DFT results

orthorhombic Ca1 F6 Ga1 Rb1 (Imma, orthorhombic) by r2SCAN meta-GGA → Ca NQCC (absolute value) 4.78 MHz, frequency of the uppermost Ca NQR line 0.924 MHz, electric field gradient V_zz at Ga 7.27 ×10²¹ V/m², gallium electric field gradient (EFG) asymmetry parameter 0.02, Ga NQCC (absolute value) 30.1 MHz, frequency of the uppermost Ga NQR line 15.0 MHz
KLi2F3 (I4/mmm) by DFT (PBEsol) → calculated largest energy gap near the Fermi level 6.916 eV, calculated energy separation between the highest filled and lowest empty states 6.916 eV
monoclinic C1 F2 Lu1 Sc1 (C2/m, monoclinic) by r2SCAN+SOC (remark: doubtful: it includes the strain energy of another functional's geometry) → formation energy per atom -2.68 eV atom⁻¹
rhombohedral Ga1 La1 Pt2 (R-3m, rhombohedral) by DFT (PBEsol) → K_0 113 GPa
ZnAs2Te (R3m) by rev-vdW-DF2 → V/N 25.4 Å^3/atom
tetragonal Pd1 Pt1 Rh6 (P4/mmm, tetragonal) by r2SCAN meta-GGA → CIELAB lightness 92, a* (CIELAB colour) 0.00, colour coordinate b* 2, chroma C* 2
dirhodium trioxide(II) by r2SCAN shifted to the HSE06 gap → refractive index along the a axis at 589 nm 3.43, index of refraction along b at a wavelength of 589 nm 3.67, c-axis refractive index at 589 nm 3.79
BaSbI (P21/m) by r2SCAN+rVV10 → total magnetic moment per atom 0.00 Bohr magnetons per atom
rhombohedral C2 Cr1 Cs1 O6 (R-3, rhombohedral) by r2SCAN+U → local magnetic moment on Cr 2.47 μB
R-3m Ba3Nb2O8(01-15) on Fm-3m CrN(100) by r2SCAN+rVV10 → ideal work of separation 1.26 J/m^2, closest atomic contact across the interface 2.01 Å, potential step due to the interface dipole -0.793 eV
V2FePt (P4/mmm) by r2SCAN meta-GGA → D(E_F) with spin-orbit interaction 0.83 per eV per atom, SOC-corrected cohesive energy 5.04 eV atom⁻¹
Pd5ZnAl4 (P4/mmm) by r2SCAN meta-GGA → reflectance at 450 nm 20 %, reflectance at 550 nm 62 %, reflectance at 633 nm 85 %, reflectance at 650 nm 88 %
orthorhombic Pd2B (010)/SnSe (010) [Cmcm] by r2SCAN+rVV10 (remark: this method failed a lab check: work of separation) → ideal work of separation 1.12 J/m^2
tetragonal Cu1 Pt2 W1 (P4/mmm, tetragonal), Cu_Pt^{0}, simulation box of 32 atoms by DFT (PBEsol) → D(E) averaged from about 0.4 eV below to about 0.4 eV above E_F 0.472 states/eV per atom
rhombohedral Al8 C3 N4 (R-3m, rhombohedral) by r2SCAN meta-GGA → V/N 11.0 Å^3/atom [experiment: volume 10.93 Å³/atom (diffraction)]
(1 0 0)-oriented tetragonal N2 Ta1 Ti1 surface (P4/mmm, tetragonal), a half-occupied layer of TaN termination above TiN by r2SCAN meta-GGA → electron work function 3.00 eV